According to DFT-r2SCAN, Ni₃RhGe₂ in No. 26 has a hull distance of 4 meV atom⁻¹, an E_coh of 4.87 eV/atom, a N(EF) of 0.31 per eV per atom, a band-structure Sommerfeld coefficient γ_band of 4.38 mJ/(mol K²) and a density of 9.51 g/cc.
At the r2SCAN+rVV10 level, TiTe₄ in No. 124 shows a hull distance of 24 meV atom⁻¹, an E_coh of 3.46 eV/atom, a N(EF) of 0.29 per eV per atom, a band-structure Sommerfeld coefficient γ_band of 3.35 mJ/(mol K²), a density of 6.34 g/cc and a formation enthalpy with spin-orbit coupling of -0.471 eV/atom.
When Th7Rh3 (P63mc) is measured, the density is 11.5 g/cm³ (D10_2, pycnometry) and the formation enthalpy is -757.3 kJ/mol (hexagonal, 298 K). At the DFT-r2SCAN level, Th7Rh3 in P63mc shows a hull distance of 0.0 meV atom⁻¹, an E_coh of 6.40 eV/atom, a N(EF) of 1.05 per eV per atom, a band-structure Sommerfeld coefficient γ_band of 24.6 mJ/(mol K²), a density of 11.76 g/cc and a formation enthalpy with spin-orbit coupling of -0.620 eV/atom.
According to DFT-r2SCAN, La5RuSi2 in Pbam has a hull distance of 0.0 meV atom⁻¹, an E_coh of 5.01 eV/atom, a N(EF) of 0.84 per eV per atom, a band-structure Sommerfeld coefficient γ_band of 15.92 mJ/(mol K²) and a density of 6.19 g/cc.
At the DFT-r2SCAN level, La₃Mg₂Au₃Tl in No. 38 shows a hull distance of 0.0 meV atom⁻¹, an E_coh of 3.80 eV/atom, a N(EF) of 0.69 per eV per atom, a band-structure Sommerfeld coefficient γ_band of 14.67 mJ/(mol K²), a density of 9.10 g/cc and a formation enthalpy with spin-orbit coupling of -0.769 eV/atom.
According to DFT-r2SCAN, SrLaMgIn in No. 216 has a hull distance of 55 meV atom⁻¹, an E_coh of 2.82 eV/atom, a N(EF) of 0.55 per eV per atom, a band-structure Sommerfeld coefficient γ_band of 5.20 mJ/(mol K²) and a density of 4.66 g/cc.
Measurements on SrCu2As2 (I4/mmm) find a Sommerfeld coefficient of 2.2 mJ/(mol K²) (below 3.5 K, by relaxation calorimetry, on a single crystal). According to DFT-r2SCAN, SrCu₂As₂ in No. 139 has a hull distance of 11 meV atom⁻¹, an E_coh of 3.66 eV/atom, a N(EF) of 0.35 per eV per atom, a band-structure Sommerfeld coefficient γ_band of 4.10 mJ/(mol K²) and a density of 6.38 g/cc.
According to DFT-r2SCAN, Pd8SnAs2 in C2/m has a hull distance of 40 meV atom⁻¹, an E_coh of 4.20 eV/atom, a N(EF) of 0.42 per eV per atom, a band-structure Sommerfeld coefficient γ_band of 10.8 mJ/(mol K²), a density of 10.49 g/cc and a formation enthalpy with spin-orbit coupling of -0.395 eV/atom.
According to DFT-r2SCAN, ScZr₂NiCu₂Al₃ in No. 38 has a hull distance of 4 meV atom⁻¹, an E_coh of 4.85 eV/atom, a N(EF) of 0.58 per eV per atom, a band-structure Sommerfeld coefficient γ_band of 12.42 mJ/(mol K²) and a density of 5.60 g/cc.
At the DFT-r2SCAN level, NiRh₄Ir in No. 36 shows a hull distance of 49 meV atom⁻¹, an E_coh of 5.56 eV/atom, a N(EF) of 1.25 per eV per atom, a band-structure Sommerfeld coefficient γ_band of 17.70 mJ/(mol K²), a density of 13.65 g/cc and a formation enthalpy with spin-orbit coupling of 0.027 eV/atom.
At the DFT-r2SCAN level, Ni₃As₂Se₂ in No. 12 shows a hull distance of 47 meV atom⁻¹, an E_coh of 3.82 eV/atom, a N(EF) of 0.56 per eV per atom, a band-structure Sommerfeld coefficient γ_band of 9.24 mJ/(mol K²) and a density of 7.24 g/cc.
At the DFT-r2SCAN level, Zr₅Pb₃Si in No. 193 shows a hull distance of 0.0 meV atom⁻¹, an E_coh of 5.19 eV/atom, a N(EF) of 0.58 per eV per atom, a band-structure Sommerfeld coefficient γ_band of 12.42 mJ/(mol K²), a density of 9.26 g/cc and a formation enthalpy with spin-orbit coupling of -0.580 eV/atom.